Simulation summary

Compound & Space group & Case & lab value & Method & Volume [Å³ per atom] \\
\hline
tetragonal La2O2(SO4) & #121 & - & - & r²SCAN & 15 \\
monoclinic C6H9N3Te2 & #4 & - & - & r²SCAN+D3(BJ) & 13 \\
trigonal Cs3PbCd2Br9 & #164 & - & - & r²SCAN+rVV10 & 35 \\
Ga2GeBr6Cl2 & P-3 & - & - & r²SCAN+rVV10 & 32 \\
orthorhombic Pb2MgS3 & #38 & - & - & PBEsol & 23 \\
CaPbZr2O6 & Pmc21 & - & - & r²SCANh & 14 \\
YNiTl & Pmma & - & - & r²SCAN & 21 \\
rhombohedral Li4Tb3BiSe8 & #166 & - & - & r²SCAN & 24 \\
orthorhombic AcPd2Sn2 & #70 & - & - & r²SCAN & 25 \\
tetragonal Rh2CuSn & #139 & - & Rh2CuSn (Fm-3m): volume 14.51 Å³/atom (diffraction) & optPBE-vdW & 15 \\
NaHf2BO6 & P21/c & - & - & r²SCAN & 12 \\
orthorhombic HfV5 & #65 & - & - & HSE12s & 15 \\
triclinic C6F8O4 & #2 & external pressure of 3 GPa & - & r²SCAN+D3(BJ) & 10 \\
tetragonal Au2CuSbS4 & #121 & - & - & PBEsol & 22 \\
hexagonal Gd5Si3 & #193 & - & volume 25.19 Å³/atom (diffraction) & BLYP & 27 \\
BaCaCu & P4/nmm & - & - & PET-OMAD-S (machine-learned potential) & 32 \\
BaHf2F10 & C2/c & - & - & r²SCAN & 15 \\
monoclinic W4Nb3Mo & #8 & -0.75% (001) biaxial strain & - & r²SCAN & 16 \\
tetragonal Sr2Cu4SnSb3 & #115 & - & - & r²SCAN & 22 \\
tetragonal MgAt2 & #122 & - & - & HISS & 46 \\
cubic Li2ZnSi & #216 & - & Li2ZnSi (P-3m1): volume 16.06 Å³/atom (diffraction) & CAM-B3LYP & 13 \\
SbNS & P21/c & - & - & r²SCAN+rVV10 & 30 \\
orthorhombic FeNi5Al2 & #55 & - & - & r²SCAN & 11 \\
orthorhombic Cs4Ag2PAs & #38 & - & - & PET-MAD-S 1.6 (machine-learned potential) & 36 \\